We ran r2SCAN+U on orthorhombic NiFeF4 (space group Pnc2) and found that its hydrostatic pressure coefficient of the energy gap is 1.4 meV/GPa, its theoretical derivative of the band gap with respect to ln V is -0.15 eV, its logarithmic derivative of the magnetic moment with respect to volume is 0.05 and its modulus of hydrostatic compression is 109 GPa.
When Mn3CoSi4 (space group R3) is calculated with r2SCAN+rVV10 (remark: 51% if the elements aren't told apart), the proportion of the equilibrium particle surface occupied by the dominant facet type is 26 %.
We ran r2SCAN+rVV10 with HSE06 band edges on a Fm-3m MgO(100)/P-43n Ag3PO4(100) junction and found that its VBO (film − the substrate) is 0.11 eV and its CBO (film − the substrate) is 5.03 eV.
We ran r2SCAN+rVV10 on an I4/mmm Cs2HgO2(001)/Fm-3m Mg2Ge(110) junction and found that its ideal work of separation (W_sep) is 0.231 J m⁻², its minimum interfacial distance is 3.77 Å and its interfacial dipole energy is -0.905 eV.
When monoclinic ordered In2Se0.25S0.75 (space group Cm) is calculated with PBEsol, the heat of formation is -0.3 eV/atom.
We ran HSE06 on the Ga_Ca defect in monoclinic Ca3Ga2P4 (space group C2/c) (4e (0, 0.1, 0.25)) (remark: further charges may be stable) and found that its donor level (+/0) above Ev is 0.59 eV, its donor level (+/0) below Ec is 1.09 eV, its acceptor level (0/-) above Ev is 0.65 eV and its acceptor level (0/-) below Ec is 1.04 eV.
When tetragonal RbNaTl2Cl8 (space group I-4) is calculated with HSE06, the theoretical energy gap is 3.5 eV.
When tetragonal K2SrSnTe4 (space group I-42m) is calculated with HSE06, the theoretical energy gap is 1.6 eV.
When monoclinic PtCr2O8 (space group C2/m) is calculated with r2SCAN+rVV10, the specific heat at constant volume at 298 K is 0.446 J/g·K.
When NiAl(110) on a ZrO2(111) (baddeleyite type) substrate is calculated with r2SCAN+rVV10 (remark: this method failed a lab check: a work of adhesion's change between two substrates), the separation work is 1.16 J m⁻², the work of adhesion (limited to the metal's work of cohesion) is 1.16 J m⁻² and the contact angle θ is 115 degrees.
We ran SCAN on tetragonal CuCd2InS4 (space group I-42m) and found that its theoretical Eg (direct) is 0.537 eV.
We ran HSE06 on hexagonal TiPtSn (space group P63/mmc) (constrained to the TiPtAl lattice) and found that its theoretical energy gap is 0.0 eV.
When cubic Laves phase ScCo2 is calculated with revPBE, the heat of formation is -0.3 eV/atom. Experiment gives it a formation enthalpy of -97.5 kJ/mol (by direct synthesis calorimetry).
We ran r2SCAN on orthorhombic La6YAg5 (space group Cmmm) and found that its average volume per atom is 29 Å3/atom.
When orthorhombic RhPd2Al4 (space group Cmmm) is calculated with r2SCAN, the ⟨V_Bader⟩(Rh) is 27.2 Å3, the ⟨V_Bader⟩(Pd) is 24.7 Å3 and the ⟨V_Bader⟩(Al) is 7.4 Å3.
We ran r2SCAN on Ca2Hf7O16 (space group R-3) and found that its mean force-constant self-term for Ca is 97 N/m, its mean force-constant self-term for Hf is 379 N/m and its mean force-constant self-term for O is 220 N/m.